First-principles data

crystal  space group  case  theory  remark  result  expt.
Ta3NbO5  Cm  -  MACE-MPA-0 (machine-learned potential)  doubtful: it relaxed to a cell whose proportions differ from the given one's by over 8%; without LO-TO splitting  highest-frequency Γ mode without LO–TO splitting 562 1/cm  -
Ti4GeC2As  P-6m2  -  r²SCAN  -  ωp 3.35 eV; root mean square (RMS) electron velocity on the Fermi surface 4.13 ×10⁵ m/s; interconnect figure of merit ρλ 19.1 ×10⁻¹⁶ Ω m²; plasma frequency along the direction where it is lowest 2.58 eV; maximum plasma frequency 3.68 eV; ρ0λ along the best axis 15.2 ×10⁻¹⁶ Ω m²  -
Mo3Ta5  P4/mmm  -  PET-OMat-S (machine-learned potential)  -  cell volume per atom 17.2 Å^3/atom  -
sodium oxalate  P2_1/c  -  r²SCAN  -  slope of Eg versus pressure -45.0 meV/GPa; calculated hydrostatic deformation potential of the gap (dE_g/dlnV) 1.76 eV; calculated hydrostatic deformation potential of the lowest direct gap (dE/d ln V) 1.62 eV; bulk modulus (K) 39.2 GPa  -
In3AsP2  Cc  -  r²SCAN  signs depend on the cell's orientation  d33 coefficient for second-harmonic generation -121 pm/V; d12 coefficient for second-harmonic generation -84.9 pm/V; d11 coefficient for second-harmonic generation 84.8 pm/V; d32 coefficient for second-harmonic generation 60.6 pm/V; d31 coefficient for second-harmonic generation 60.5 pm/V; d13 coefficient for second-harmonic generation -0.30 pm/V  -
Y11Al2Ge8  I4/mmm  Y 3d core level, reference: yttrium, in space group 194  r²SCAN  -  core-level binding energy referenced to the Fermi level 156.03 eV; binding energy shift ΔEB 0.23 eV; initial-state BE shift 0.02 eV; core-level shift due to final-state effects 0.21 eV  -
YGa2Si  P4/mmm  -  r²SCAN  -  ratio of absorption cross-section to particle volume for a small sphere suspended in water at wavelengths of 400 to 700 nm 10 μm²/μm³; ratio of absorption cross-section to particle volume for a small sphere suspended in water at wavelengths of 700 to 1350 nm 3.0 μm²/μm³  -
TiNbCu2Ge4  P4mm  -  r²SCAN  -  ratio of absorption cross-section to particle volume for a small sphere suspended in water at wavelengths of 400 to 700 nm 10 μm²/μm³; ratio of absorption cross-section to particle volume for a small sphere suspended in water at wavelengths of 700 to 1350 nm 3.0 μm²/μm³  -
Ba4Ga2O7  P2_1/c  vacancy on the oxygen sublattice, lattice site 4e (0.01, 0.66, 0.18), growth environment where the defect forms most readily  r²SCAN with HSE06 band edges  further charges may be stable  E_form (EF at midgap) -0.25 eV  -
1L-W0.5Mo0.5Se2/1L-PtSeTe  -  -  HSE06 with r²SCAN's spin-orbit shift  -  calculated band gap of PtSeTe 1.13 eV; calculated band gap of W0.5Mo0.5Se2 1.76 eV  -
Sn0.5Ge0.5S  Pnma  substitutionally disordered alloy  HSE  -  calculated band gap including spin-orbit coupling 1.47 eV; calculated smallest direct gap 1.91 eV; calculated band gap bowing parameter 0.25 eV  -
a-LaO1.09N0.27 gate dielectric on gallium nitride  -  -  r²SCAN with hybrid band edges  a learned potential made the glass; this method failed a lab check: barrier for electrons  conduction-band edge of LaO1.09N0.27 above that of GaN 0.780 eV  -
Ni3Bi2Se2  C2/m  -  r²SCAN  -  cell volume per atom 19.5 Å^3/atom  volume 19.37 Å³/atom (diffraction)
MgHgCd2S4  I-42m  -  r²SCAN+rVV10  -  modulus of rigidity (G) 16 GPa; Young modulus 45 GPa  -
Na2CrH5  Pnma  -  r²SCAN shifted to the HSE06 gap  -  E_onset (direct absorption, α = 1/μm) 4.86 eV; calculated onset–gap separation (E_onset − E_gap) 0.12 eV; E_onset (direct absorption, α = 10/μm) 5.17 eV; linear absorption coefficient (direct transitions, 589 nm) 0.00 per μm; ideal solar cell efficiency for a 0.5 μm thick absorber with direct absorption only 0.0 %  -
DyGa3  R-3m  -  phonons alone in r²SCAN, at 300 K  -  electron MFP at 300 K 8.8 nm  -
In5NP4  R3m  under uniaxial strain of -1.5% in the [0001] direction  r²SCAN  -  lowest zone-center optical phonon frequency (negative if imaginary) 37.68 1/cm  -
Tl3Bi2TiTe6  C2/m  -  r²SCAN+rVV10  -  opposite-spin valence band edge below the VBM 0.23 eV; energy separation between the spin-up and spin-down conduction band minima 0.43 eV  -
LiLa2MoO6  P2_1/c  neutral vacancy on the lithium sublattice, supercell of 40 atoms  HSE03  -  calculated widest gap in the density of states around EF 2.162 eV; calculated occupied-unoccupied gap 1.099 eV; total spin moment ms of the cell 3 μB; largest single-site spin moment (m_max) 0.552 μB  -
HfW2 (111)/lanthanum oxysulfide (0001) stack  -  -  r²SCAN+rVV10  -  smallest cross-interface atomic separation 2.06 Å; interfacial dipole shift 1.44 eV  -
Ca2FePdO6  P21/c  -  r²SCAN+U  -  3d-projected electron count per Fe site in the occupied bands 5.6; occupied Fe 3d band center relative to the Fermi level -5.73 eV; 4d-projected electron count per Pd site in the occupied bands 7.8; occupied Pd 4d band center relative to the Fermi level -3.96 eV; 2p-projected electron count per O site in the occupied bands 5.1; occupied O 2p band center relative to the Fermi level -2.55 eV  -
GdBe3As3  R-3  -  HSE  -  calculated band gap 0.62 eV  -
BiInTa2O8  P-1  -  r²SCAN  -  Frohlich coupling strength for holes 5.65; average LO phonon energy 68 meV  -
RaSrPdO2F2  I4mm  -  HSE  -  calculated smallest direct gap 1.91 eV; calculated band gap including spin-orbit coupling 0.71 eV; calculated spin-orbit-corrected direct band-gap energy 1.93 eV  -
YSbSe4  P2_1/m  -  r²SCAN+rVV10  -  formation energy -0.99 eV atom⁻¹  -
Ba5MnN5  C2/m  -  r²SCAN  -  bulk elastic modulus 37 GPa  -
CsPbSbBr6  P312  -  r²SCAN+rVV10  -  energy separation between the two highest valence bands 0.23 eV  -
Zn4B6O12Se  I-43m  -  r²SCAN  -  electron polaron coupling constant α 1.61; electron polaron stabilization energy 134 meV; polaron-renormalized electron effective mass 0.65 m₀; Frohlich coupling strength for holes 3.97; stabilisation energy of the hole polaron 341 meV  -
YPdZn  Cmcm  -  r²SCAN  -  R(450 nm) 42 %; R(550 nm) 59 %; R(633 nm) 66 %; R(650 nm) 66 %  -
Rb3PuBr7  Cm  -  r²SCAN+rVV10  -  cell volume per atom 38.4 Å^3/atom  -
Rh3Zn  I4/mmm  mercury on the zinc site, 1 in every 8 substituted  mBEEF  doubtful: it includes the strain energy of another functional's geometry  substitutional energy 1.67 eV  -
Zn2PI  Pna2_1  -  HSE  -  calculated band gap 2.95 eV  -